DFT results

Within r²SCAN, SrCaCu4O4 in I-4m2 is found to have a net spin moment of 0.00 μB per atom.

CsBi2F7 in C2/c, No. 15 was studied in r²SCAN, where its volumetric mass density equals 6.49 g/cm^3, its energy relative to competing phases equals 5 meV per atom and its E_coh per atom equals 3.85 eV per atom.

As measured, unstrained BaCd2P2 (P-3m1) has a band gap of 1.46 eV (powder, photoluminescence). Within GW (G₀W₀@PBE), BaCd2P2 in P-3m1 (+1.6% biaxial strain in the (0001) plane) is found to have a calculated lowest direct bandgap of 1.018 eV.

In experiments on unstrained GaAs (F-43m), the volume is 22.59 Å³/atom (diffraction). Within GGA-PBEsol, cubic GaAs ((001) biaxial strain, ε = +4.5%) is found to have a cell volume per atom of 23.7 Å³ per atom.

Within LDA, V2Mo5S13 in R3 is found to have a formation energy from the elements of -1.00 eV per atom.

MoAlP in I4mm was studied in r²SCAN, where its volumetric mass density equals 6.15 g/cm^3, its E_coh per atom equals 4.72 eV per atom and its density of states at the Fermi level equals 0.082 per eV per atom.

LiPdGa2 in Fm-3m, No. 225 was studied in linear response in PBEsol, where its λ equals 0.43.

Within r²SCAN+rVV10, ScHfTe4I in Pmm2, No. 25 is found to have a cell volume per atom of 33.8 Å³ per atom.

Within r²SCAN+rVV10, MnFeO3(OH) in C2/m, No. 12 is found to have a maximum on-site magnetic moment of 3.84 μB, a saturation magnetisation μ_0M_s of 0.40 T and an energetic preference for ferromagnetism over the lowest-lying alternative ordering of -72 meV per magnetic atom.

Within AM05, MgGeN2 in P3m1, No. 156 is found to have a cell volume per atom of 12.3 Å³ per atom.

When Al2O3 (R-3c) is measured, the density is 3.98 g/cm³ (sapphire, 293 K) and the cohesive energy is 3052 kJ/mol (α, 0 K, from formation enthalpies). Within r²SCAN, α-Al2O3 is found to have a volumetric mass density of 3.99 g/cm^3, an energy relative to competing phases of -314 meV per atom and an E_coh per atom of 6.45 eV per atom.

W2Ge3 in I4/mmm was studied in WC, where its N(E) within ~0.2 eV of EF equals 0.514 states/eV per atom.